DFT results

Compound	Space group	Case	Theory	Calculated band-gap energy [eV]	observed
Rb2In2As2O	P63/mmc	-	r²SCAN+rVV10	0.34	-
sodium thallium gadolinium fluoride (NaTl2GdF6)	I4/m, #87	-	HSE	5.34	-
intermetallic RhPtCuSn	F-43m, #216	-	r²SCAN	0.00	-
Ga7N5P2	I-4m2	+2% uniaxial strain along [001], other dimensions held	r²SCAN	0.00	-
CeMnSe3	P21/m	-	r²SCAN	0.00	-
nickel gallium germanide (Ni12Ga3Ge)	P4/mmm, #123	-	r²SCAN	0.00	-
thorium germanide (Th2Ge)	I4/mcm, #140	(101) face, 11.6 Å film	r²SCAN	0.00	-
BFeNa3O7Si	P21/m, #11	-	HSE	1.49	-
tin silicide (SnSi23)	Pm-3n, #223	-	HSE	0.00	-
CsCdScF6	Imma	-	HSE	6.63	-
Br4Cl2TaTl2	C2/m, #12	-	HSE	1.47	-
Al2B2GaSb5	R3m, #160	at 6 GPa	r²SCAN-L	0.00	-
copper phosphide (CuP2)	P21/c, #14	on the r2SCAN structure	CAM-B3LYP	4.26	band gap 1.55 eV (optical absorption edge at room temperature)
pyrochlore Lu2O7Sn2	-	-	G0W0 with spin-orbit coupling	4.98	-
intermetallic Nb10Ga3Sn3	Fmm2, #42	-	r²SCAN	0.00	-
PRb3Se4	I-43m, #217	-	DD-r²SCANH	3.88	-